DFT results

Formula & Symmetry & Case & observed & Functional & Remark & Magnetic moment [Bohr magnetons per atom] \\
\hline
spinel manganese thiochromite & Fd-3m & - & saturation moment per atom = 0.181 μB (spinel, 4.2 K, at 10 kOe) & PBE+U & - & 1.6 \\
W4Cr9 & R-3m & - & - & DFT-r2SCAN & - & 0.0 \\
Ti3NbTl2C2 & P3m1 & - & - & r2SCAN+rVV10 & - & 0.0 \\
β′-AuZn & - & - & - & DFT-r2SCAN & - & 0.0 \\
YbNi3 & R-3m & - & saturation moment per atom = 0.5 μB (probably not fully saturated) & DFT-r2SCAN & - & 0.3 \\
MnPd4Au3 & I4/mmm & - & - & DFT-r2SCAN & - & 0.0 \\
AgTl2VCl6 & - & slab model of the (10-10) surface, ca. 12 Å thick, in the ordered crystal's own setting, outermost Cl sites occupied by F & - & DFT-HSE06 & - & 0.2 \\
Mo5N4 & Pmmn & - & - & DFT-r2SCAN & - & 0.0 \\
Co2Al & P-3m1 & - & - & DFT-r2SCAN & - & 1.0 \\
ScRuAl & P-6m2 & - & - & DFT-r2SCAN & - & 0.0 \\
Co5Pd2 & Immm & antiferromagnetic order between adjacent (110) planes & - & DFT-PBEsol & - & 0.0 \\
CeSi (cerium monosilicide) & Pnma & - & saturation moment per atom = 0.875 μB (orthorhombic FeB-type, single crystal) & rVV10 & - & 0.5 \\
FeNi2Ga & P4/mmm & - & FeNi2Ga (orthorhombic martensite): saturation moment per atom = 0.792 μB (5 K) & rVV10 & - & 0.8 \\
FrCoAmSe3 & Cmcm & - & - & r2SCAN+rVV10 & - & 0.0 \\
AgPb2MnCl8 & P2/m & - & - & r2SCAN+U+rVV10 & - & 0.0 \\
CaLuYO4 & Pnma & - & - & DFT-r2SCAN & - & 0.0 \\
CoPd2HfO6 & C2/m & - & - & r2SCAN+U & - & 0.0 \\
SrSn3Se4 & Pm-3m & - & - & DFT-r2SCAN & - & 0.0 \\
Heusler Rh2MnGe & Fm-3m & - & saturation moment per atom = 1.07 μB (L2_1) & DFT-HSE06 & - & 1.3 \\
Nb2Fe3Al3 & R-3m & - & - & DFT-r2SCAN & - & 0.0 \\
Y2Ru2O7 (yttrium ruthenate) & Fd-3m & -1% isotropic strain within the (001) plane & - & DFT-HSE06 & doubtful: the run may have ended in a false, metastable or unconverged electronic or spin state & 0.0 \\
Be7C2N2 & P-4m2 & - & - & r2SCAN+rVV10 & - & 0.0 \\
NbCrFe & Amm2 & - & - & DFT-r2SCAN & - & 0.1 \\
Ba3CaRhO6 & R-3c & - & - & DFT-r2SCAN & - & 0.1 \\
Y6NiPd2 & P21/c & - & - & DFT-r2SCAN & - & 0.1 \\
TaW2MnB4 & Pmm2 & - & - & DFT-r2SCAN & - & 0.3 \\
MgAlON & Pca21 & - & - & DFT-HSE06 & - & 0.0 \\
GdOCl & P4/nmm & - & - & DFT-r2SCAN & - & 0.0 \\
Sb3Te7 & C2/m & - & - & r2SCAN+rVV10 & - & 0.0 \\
Y5HfN6 & C2/m & - & - & DFT-r2SCAN & - & 0.0 \\
Y2MoO7 & Immm & - & - & r2SCAN+rVV10 & - & 0.0 \\
K4AgCu3F12 & Im-3m & - & - & DFT-r2SCAN & - & 0.0 \\